Calculated properties

SnNbHf2S8 in P2/m (-1% uniaxial strain along [001]) was studied in HSE06+D3(BJ), where its volume equals 20.4 Å³/atom.
Within r2SCAN+rVV10, C6H6CoNO3P in P-1 is found to have a volume of 9.8 Å³/atom. In experiments on it, the volume is 10.25 Å³/atom (180 K, diffraction).
h-BN-type magnesia (at 2 GPa) was studied in rigid-ion Morse (force field), where its volume equals 11.1 Å³/atom. Experiment gives MgO (Fm-3m) at ambient pressure a volume of 9.44 Å³/atom (diffraction).
Al2CoHf in Cmcm was studied in r2SCAN meta-GGA, where its volume equals 15.2 Å³/atom.